{"compound": "molybdenum trifluoride", "space_group": "Pm-3m", "method": "r2SCAN+U", "C11 [GPa]": 276, "C12 [GPa]": 15.0, "C44 [GPa]": 10.2}
{"compound": "Pd3Pt2Cu", "space_group": "P4/mmm", "method": "r²SCAN", "C11 [GPa]": 316, "C12 [GPa]": 134, "C13 [GPa]": 183, "C33 [GPa]": 239, "C44 [GPa]": 86.0, "C66 [GPa]": 41.4}
{"compound": "L12 Ni3Ge", "method": "r²SCAN", "C11 [GPa]": 313, "C12 [GPa]": 167, "C44 [GPa]": 120, "observed": "C11 = 263 GPa (L12), C12 = 143 GPa (single crystal), C44 = 103 GPa (single crystal)"}
{"compound": "C13H10ClNO", "space_group": "P-1", "method": "r2SCAN+rVV10", "C11 [GPa]": 26.0, "C12 [GPa]": 12.6, "C13 [GPa]": 6.2, "C22 [GPa]": 16.2, "C23 [GPa]": 5.4, "C33 [GPa]": 43.0}
{"compound": "Zr4Ru5In", "space_group": "P4/mmm", "method": "r²SCAN", "C11 [GPa]": 348, "C12 [GPa]": 114, "C13 [GPa]": 109, "C33 [GPa]": 342, "C44 [GPa]": 71.8, "C66 [GPa]": 84.5}
{"compound": "TcO2", "space_group": "P21/c", "method": "r²SCAN", "C46 [GPa]": -67.6}
{"compound": "BaSc(BO3)2", "space_group": "R-3", "method": "r²SCAN", "C11 [GPa]": 189, "C12 [GPa]": 80.1, "C13 [GPa]": 54.9, "C33 [GPa]": 83.4, "C44 [GPa]": 17.5, "C14 [GPa]": 13.0}
{"compound": "Hf2Zr2Co2In5", "space_group": "P2/m", "method": "r²SCAN", "C44 [GPa]": 75.8, "C55 [GPa]": 54.8, "C66 [GPa]": 74.8, "C15 [GPa]": -12.1, "C25 [GPa]": 5.4, "C35 [GPa]": 4.5}